First-principles data

| Compound | Symmetry | System | Method | Remark | Result | measured |
|---|---|---|---|---|---|---|
| tricalcium diborate (Ca₃(BO₃)₂) | R3̄c, rhombohedral | (011̄2) surface, O termination above Ca, from the bulk band edges | r2SCAN | - | surface ionisation energy 5.89 eV | - |
| Ti3TaZn2 | P-3m1 | - | PBEsol+SOC | - | computed band gap 0.00 eV | - |
| TiVWAl | F4̄3m, cubic | - | r2SCAN | - | ⟨q_Bader⟩(Ti) 1.12 e; ⟨q_Bader⟩(V) 0.53 e; ⟨q_Bader⟩(W) -1.70 e; ⟨q_Bader⟩(Al) 0.05 e | - |
| Fr2CrVS4 | Fddd | - | r2SCAN+rVV10 | - | V_zz(Fr) 11.2 ×10²¹ V/m²; asymmetry parameter of the electric field gradient at Fr 0.74; V_zz(Cr) 3.54 ×10²¹ V/m²; asymmetry parameter of the electric field gradient at Cr 0.40; absolute value of the nuclear quadrupole coupling constant of chromium 12.8 MHz; max. NQR freq. (Cr) 6.59 MHz | - |
| kagome-staircase nickel orthovanadate | - | - | HSE06+D3 | D3 may have made this false | local spin moment on Ni 1.70 μB | ordered moment 2.28 μB (single crystal, for Ni, 0.1 K, single-crystal neutron diffraction) |
| film of TiAl₂ on β-Ga₂O₃ (001) | - | - | r2SCAN with HSE06 band edges | this method failed its lab check | electron injection barrier -0.02 eV; hole injection barrier 4.20 eV | - |
| Ba₆Te₃SeBr₂ | C2/m, monoclinic | - | r2SCAN+rVV10 | - | Ba 5d partial density of states at the Fermi level per eV per Ba atom 0.63; Te 5s partial density of states at the Fermi level per eV per Te atom 0.001; Te 5p partial density of states at the Fermi level per eV per Te atom 0.036; Se 4p partial density of states at the Fermi level per eV per Se atom 0.037; Br 4p partial density of states at the Fermi level per eV per Br atom 0.027 | - |
| MgFeF₆ | P1̄, triclinic | 300 K | r2SCAN+U | - | 50% thermal conductivity accumulation frequency at 100 nm grain size 79 cm^-1; 90% thermal conductivity accumulation frequency at 100 nm grain size 312 cm^-1 | - |